Simulation summary

Compound  Symmetry  System  expt.  Functional  Remark  Result
As₂SiSr  I-42d, tetragonal  -  -  HSE06+D3  -  calculated lowest direct bandgap 1.33 eV; ΔE vs. competing phases 19 meV atom⁻¹
FeNi12Al3  P4/mmm  -  -  DFT (r2SCAN)  -  DOS at E_F 0.49 per eV per atom
PdSbTe₄  P2/m, monoclinic  -  -  r2SCAN+rVV10  -  cell volume per atom 27.8 Å³/atom
CuO₂Pt  Pmna, orthorhombic  -  -  GW (G0W0 from r2SCAN)  -  QP weight at the VBM 0.69; quasiparticle residue at the bottom of the conduction band 0.64
S₂V  P6₃mc, hexagonal  -  -  r2SCAN+rVV10  -  V 3d electron count per atom (filled states) 3.7; occupied V 3d band center relative to the Fermi level -3.08 eV; S 3p electron count per atom (filled states) 4.4; occupied S 3p band center relative to the Fermi level -3.60 eV
O₃PbTi  P2₁/m, monoclinic  -  -  DFT (LDA)  -  hole effective mass (harmonic mean over directions) 1.165 m_0
SrIrIn6  Pmma  -  -  DFT (r2SCAN)  -  reflectivity for light of wavelength 450 nm 60 %; reflectivity for light of wavelength 550 nm 61 %; reflectivity for light of wavelength 633 nm 64 %; reflectivity for light of wavelength 650 nm 65 %
Ge₃Nb₃Ti₂  Cmcm, orthorhombic  -  -  DFT (r2SCAN)  -  average atomic basin volume of titanium from Bader analysis 10.5 Å3; average atomic basin volume of niobium from Bader analysis 16.7 Å3; average atomic basin volume of germanium from Bader analysis 19.8 Å3
In₄Pt₄Sr₃  Immm, orthorhombic  -  -  DFT (r2SCAN)  -  density 9.59 g cm⁻³; ΔE vs. competing phases -1 meV atom⁻¹; E_coh 4.28 eV per atom; DOS at E_F 0.43 per eV per atom
InSb  -  +3.6% uniaxial strain parallel to [110]  -  DFT-PBEsol  -  lowest Γ-point phonon frequency excluding acoustic modes (imaginary reported as negative) 168.3 1/cm
BMg₃N₃  P4/mmm, tetragonal  T = 600 K  -  DFT (r2SCAN)  -  100 × F_cubic/F_harmonic at classical thermal displacements 22; percentage of the inverse lifetime of heat-carrying phonons due to four-phonon collisions 24; coherence contribution to lattice thermal conductivity in percent 10
RhTi₂  I4/mmm, tetragonal  -  -  DFT (r2SCAN)  -  ρλ product along the least favorable axis 21.9 ×10⁻¹⁶ Ω m²
alpha-cristobalite GeO2  P41212  -  GeO2 (P42/mnm): bulk modulus = 259 GPa (single crystal, ultrasonics)  DFT (r2SCAN)  -  compression modulus 20 GPa
Ba₄IrPd  C2/c, monoclinic  -  -  r2SCAN+rVV10  -  density 5.61 g cm⁻³
In₃Se₄(111) slab  Fd-3m, cubic  a different cut  -  r2SCAN+rVV10  -  surface energy σ 0.22 J/m^2
chalcopyrite-type BeP₂Si  -  n-type conduction  -  r2SCAN with spin–orbit coupling  -  absolute Seebeck coefficient S(T = 300 K) at doping level N = 1e+18 cm⁻³ -498 μV K⁻¹; absolute Seebeck coefficient S(T = 300 K) at doping level N = 1e+19 cm⁻³ -302 μV K⁻¹; absolute Seebeck coefficient S(T = 300 K) at doping level N = 1e+20 cm⁻³ -123 μV K⁻¹; absolute Seebeck coefficient S(T = 300 K) at doping level N = 1e+21 cm⁻³ -37 μV K⁻¹
Si3GeC4  Amm2  at 6 GPa  -  GFN1-xTB (tight binding)  -  cell volume per atom 11.7 Å³/atom
H₂MnO₇P₂  C2/c, monoclinic  T = 300 K  -  r2SCAN+U  -  100 × F_cubic/F_harmonic at classical thermal displacements 14; percentage of the inverse lifetime of heat-carrying phonons due to four-phonon collisions 16; coherence contribution to lattice thermal conductivity in percent 14
CuAs2Se  P3m1  -  -  r2SCAN+rVV10  metallic, and in good metals electrons carry most of the heat  Pugh's ductility index (B/G) 2.03; longitudinal speed of sound 3.88 km s⁻¹; transverse sound velocity 2.11 km s⁻¹; mean sound speed 2.36 km s⁻¹; θ_D 255 K; minimum phonon thermal conductivity 0.59 W/(m K)
AlRhY  Pnma, orthorhombic  -  -  DFT (r2SCAN)  -  average Bader charge of Y 1.62 e; average Bader charge of Rh -2.81 e; average Bader charge of Al 1.18 e
Co₂FeNi₂(11-20) slab  R3m, rhombohedral  film thickness 3.7 Å  -  DFT (r2SCAN)  -  surface energy σ 2.44 J/m^2
Mn₃Rb₂Se₄  Ibam, orthorhombic  -  -  r2SCAN+rVV10  -  1D u_rms(Rb) at 0 K 0.055 Å; 1D u_rms(Mn) at 0 K 0.049 Å; 1D u_rms(Se) at 0 K 0.047 Å
Al₃NiTi₂  P3m1, trigonal  -  -  DFT-PBEsol  -  heat of formation -0.20 eV per atom
Al₁₀Ru₂Sc  Cmcm, orthorhombic  -  -  DFT (r2SCAN)  -  heat of formation -0.52 eV per atom
Ba5Mn2Cu2Al2As6Te2  I-4m2  -  -  DFT (r2SCAN)  -  shear elastic modulus 24 GPa; Young's modulus 62 GPa
LiO₂Tb  Pnma, orthorhombic  T = 300 K  -  DFT (r2SCAN)  -  lattice heat conductivity 5.7 W/(m K); κ_lat without phonon-isotope scattering 5.7 W/(m K); lattice thermal conductivity of a polycrystal with 100 nm grains 3.6 W/(m K); lattice thermal diffusivity 2.2 mm²/s; volumetric specific heat at constant volume 2.61 MJ/(m³ K); heat-capacity-weighted mean anharmonic linewidth relative to frequency (%) 4.2
Ba₄S  Pm-3m, cubic  -  -  r2SCAN+rVV10  -  zz component of the S electric-field-gradient tensor in its principal axis system 0.00 ×10²¹ V/m²
beta-N₄Si₃  -  C–O complex (C_Si–O_N)  -  DFT (r2SCAN)  -  pair binding energy for C_Si⁰ + O_N⁺ ⇌ (C_Si-O_N)⁺ (> 0 is attractive) 1.83 eV
LiFe3Cl8  C2/m  -  -  hybrid DFT (HSE06)  -  magnitude of the largest Fe magnetic moment within atomic spheres 4.11 μ_B; magnitude of the largest Cl magnetic moment within atomic spheres 0.15 μ_B
Si₁₋ₓSnₓ (x = 0.125)/Si heterojunction, pseudomorphic on Si₀.₇₅Ge₀.₂₅(001)  -  -  -  HSE06 with spin–orbit coupling  -  conduction band offset E_c(second layer) − E_c(first layer) -0.124 eV; valence band offset E_v(first layer) − E_v(second layer) 0.365 eV; calculated band gap of the first layer 0.721 eV; calculated band gap of the second layer 0.961 eV
InScZr₂  P4/mmm, tetragonal  -  -  r2SCAN+rVV10  -  largest site-resolved magnetic moment 0.38 μ_B; saturation magnetization 0.00 T; abs(P(E_F)) 0.00 %; E(lowest non-FM order) − E(FM) -9 meV per magnetic atom
BiI₅Sr₄  C2/m, monoclinic  Bi vacancy defect (v_Bi)  -  r2SCAN+rVV10 with HSE06 band edges  further charges may be stable  ZPL (e⁻ capture at q = +2) 1.66 eV; reorganisation energy λ for electron capture by a centre of charge +2 0.45 eV; ⟨ħω⟩ (e⁻ capture, initial q = +2) 11 meV; Huang–Rhys factor S (lower bound, electron capture, q = +2) 40.2; classical energy barrier to non-radiative electron capture by the defect in charge state +2 0.81 eV; vertical emission energy for radiative electron capture by the +2 state 1.21 eV